PET-OMat-S (machine-learned potential) gives Mg2CoAl3 [P6_3/mmc, no. 194] a B_0 of 84 GPa.
r²SCAN gives NiGaGe [F-43m] an occupation n_4s per Ge atom of 1.3, a normalized first moment of the occupied Ge 4s projected density of states about E_F of -8.94 eV, an occupation n_4p per Ge atom of 2.8 and a normalized first moment of the occupied Ge 4p projected density of states about E_F of -3.95 eV.
r²SCAN+rVV10 gives Rb2AgTaS4 [Fddd, no. 70] an atomic volume of 29 Å3/atom. Experiment gives it a volume of 29.64 Å³/atom (diffraction).
r²SCAN predicts that BaCu2RhF8 [C2/m, no. 12] (remark: elastically unstable) has an elastic stiffness constant C44 of 12.4 GPa, an elastic stiffness constant C55 of 18.0 GPa, an elastic stiffness constant C66 of 2.4 GPa, an elastic stiffness constant C15 of -11.8 GPa, an elastic stiffness constant C25 of -9.2 GPa and an elastic stiffness constant C35 of -11.7 GPa.
PET-OMat-S+D3(BJ) (machine-learned potential) predicts that Zr3PbO8 [P-43m] has a lowest q = 0 optical phonon frequency ν_opt (minus sign if imaginary) of -50.82 cm^-1.
HSE06 + spin-orbit coupling gives mobile holes (h⁺) in Na2S·5H2O [Cmcm, no. 63] (remark: The holes are so heavy that they may hop rather than move in bands, which the calculation assumes) a Seebeck coefficient at 600 K and a carrier concentration of 1e+18 cm⁻³ of 824 μV/K, a Seebeck coefficient at 600 K and a carrier concentration of 1e+19 cm⁻³ of 626 μV/K, a Seebeck coefficient at 600 K and a carrier concentration of 1e+20 cm⁻³ of 427 μV/K and a Seebeck coefficient at 600 K and a carrier concentration of 1e+21 cm⁻³ of 228 μV/K.
GW (G0W0@r²SCAN) predicts that NaHoSe2 [R-3m, no. 166] (remark: 4f levels left out) has a calculated electronic band gap of 3.4 eV.
r²SCAN-L predicts that Mg4CoPt3Sb4 [P-43m, no. 215] has a formation enthalpy of -0.6 eV/atom.